According to r2SCAN, EuBS3O12 [C2/c] has an atomic volume of 13 Å3/atom. Experimentally, it has a volume of 12.65 Å³/atom (300 K, diffraction).
According to r²SCAN+rVV10, Ti3IrSe8 [R-3m] has a real part of the dielectric constant at a wavelength of 633 nm of 5.3 and an ε″(633 nm) of 13.
According to r2SCAN, BaCa2Zn [P4mm] has an energy width ΔE of the hyperbolic window of 0.00 eV and a mean imaginary dielectric constant ε₂ due to interband transitions at wavelengths of 800 to 2500 nm of 34.
At the r²SCAN with HSE06 band edges level, NiSb on amorphous SiO2 (remark: a learned potential made the glass; doubtful) shows a p-type Schottky barrier of 4.654 eV.
According to r2SCAN, germanium on the yttrium site next to an yttrium-site vacancy in C-type Y2O3 (remark: the host may rearrange around Ge_Y–v_Y(+1)) has a binding energy E_b for (Ge_Y-V_Y)⁺ formed from Ge_Y⁺ + V_Y⁰ (energy released on pairing) of 1.17 eV.
At the r²SCAN + spin-orbit coupling level, ordered Mg0.25Zn0.75Te [I-42m] shows a 900 K intrinsic carrier concentration of 3.7e+14 cm⁻³.
At the r2SCAN level, the (001) surface of IrCuAl2 [Cmme] (ending in half a plane of Cu over Al) shows a work function Φ of 4.5 eV.
According to r2SCAN, La2Zn2In3 [Cmcm] has an atomic volume of 26 Å3/atom.
At the ωB97X level, Na2CuAg3Cl6 [C2] (-3.6% isotropic strain within the (100) plane) shows a theoretical minimum direct band gap of 7.446 eV.
At the PBEsol level, the Cu2GeS3 (010) surface [Fdd2] (16.7 Å thick layer) shows a surface energy of 0.5 J m⁻².
According to r²SCAN+rVV10, Tl3GaBr6 [Cmc21] has a mean net atomic charge of Tl from Bader analysis of 0.68 e, a mean net atomic charge of Ga from Bader analysis of 1.40 e and a mean net atomic charge of Br from Bader analysis of -0.58 e.
At the r²SCAN+rVV10 level, potassium selenide (110)/Sm2O2Se(01-11) shows a separation work of 0.390 J m⁻², a d_min (film–substrate) of 2.67 Å and an interface dipole barrier of -1.03 eV.
At the HLE16 level, Ge3SiC4 [P-6m2] (+2% uniaxial strain along [11-20]) shows a theoretical E_gap of 2.1 eV.
At the r2SCAN level, NaAg4Br5 [I4/mmm] shows a frequency of the lowest Γ-point optical mode (negative values denote imaginary frequencies) of 21.41 1/cm.
According to HSE06, CsHf4O7N [Cm] has a theoretical E_g (direct) of 5.10 eV.
At the HSE06 level, KNa11Rh6F36 [P321] shows a crystal density of 3.58 g/cc.
At the r2SCAN level, Hf4NiB [P63/mmc] shows a crystal density of 11.98 g/cc, a decomposition energy (negative if stable) of 278 meV/atom, a cohesive energy per atom of 6.20 eV/atom and a density of states at the Fermi level of 0.87 per eV per atom.
According to r2SCAN, LaGaC [C2/m] has a 400–700 nm absorption cross section per volume of a sphere in water in the small-particle limit of 21 μm²/μm³ and a 700–1350 nm absorption cross section per volume of a sphere in water in the small-particle limit of 5.8 μm²/μm³.
According to r²SCAN + spin-orbit coupling, hole carriers in Ge3N4 [P31c] has an absolute Seebeck coefficient S(T = 600 K) at doping level N = 1e+18 cm⁻³ of 695 uV/K, an absolute Seebeck coefficient S(T = 600 K) at doping level N = 1e+19 cm⁻³ of 496 uV/K, an absolute Seebeck coefficient S(T = 600 K) at doping level N = 1e+20 cm⁻³ of 296 uV/K and an absolute Seebeck coefficient S(T = 600 K) at doping level N = 1e+21 cm⁻³ of 81 uV/K.
At the r2SCAN level, electron self-trapping in alumotantite (AlTaO4) shows a stabilisation energy of the self-trapped state of 0.25 eV, a level depth from the CBM (E_CBM − E) of 0.91 eV and an energy cost of the lattice distortion of 0.66 eV.
At the HSE06 level, Pt4Cd3Al [I4/mmm] shows a theoretical E_gap of 0.0 eV.
According to r2SCAN, the Sr2Zn3As2O2 (103) surface [I4/mmm] has a surface energy of 0.7 J m⁻².
At the r2SCAN level, ordered Ba0.25Sr0.75Zn2 [P3m1] shows an average atomic basin volume of barium from Bader analysis of 27.1 Å^3, an average atomic basin volume of strontium from Bader analysis of 20.5 Å^3 and an average atomic basin volume of zinc from Bader analysis of 23.3 Å^3.
According to r2SCAN, a neutral oxygen-site vacancy in B2O3-I (site 3a at 0.84 0 1/3, O-rich) has a formation energy before relaxation of 7.42 eV and a change in net magnetisation of 0.0 μ_B.
At the r2SCAN level, Ag4Au7Al [P-3m1] shows a density of states at the Fermi level of 0.27 per eV per atom.
At the r2SCAN level, ScNi4Ga [Cmmm] shows a first-neighbor distance r(Ni–Ga) of 2.37 Å, a distance between nearest nickel atoms of 2.40 Å and a first-neighbor distance r(Sc–Ni) of 2.69 Å.
According to MACE-MPA-0 (machine-learned potential), Ti2CuAl3 [R-3m] (+2.25% biaxial strain in (11-20), no Poisson relaxation) has an elastic strain energy of 13.45 meV/atom and an average in-plane normal stress (+ tensile, − compressive) of 5.853 GPa.
According to r²SCAN+U, LiMnF4 [P21/c] has a heat of formation of -2.9 eV/atom.
According to r²SCAN + spin-orbit coupling, hole carriers in Sr2BiScO6 [P21/c] has an absolute Seebeck coefficient S(T = 300 K) at doping level N = 1e+18 cm⁻³ of 781 uV/K, an absolute Seebeck coefficient S(T = 300 K) at doping level N = 1e+19 cm⁻³ of 582 uV/K, an absolute Seebeck coefficient S(T = 300 K) at doping level N = 1e+20 cm⁻³ of 385 uV/K and an absolute Seebeck coefficient S(T = 300 K) at doping level N = 1e+21 cm⁻³ of 192 uV/K.
According to r2SCAN, Ag2W2O7 [P-1] has a first-neighbor distance r(W–O) of 1.71 Å and a first-neighbor distance r(Ag–O) of 2.20 Å.
At the r2SCAN level, AgZnAl2 [R-3m] shows a resistivity at 300 K with current parallel to a of 6.6 μΩ-cm and a resistivity parallel to c at 300 K of 14 μΩ-cm.
According to r2SCAN, Yb4AmO(BO3)3 [Cm] has a mean net atomic charge of Yb from Bader analysis of 1.76 e, a mean net atomic charge of Am from Bader analysis of 1.66 e, a mean net atomic charge of B from Bader analysis of 2.39 e and a mean net atomic charge of O from Bader analysis of -1.59 e.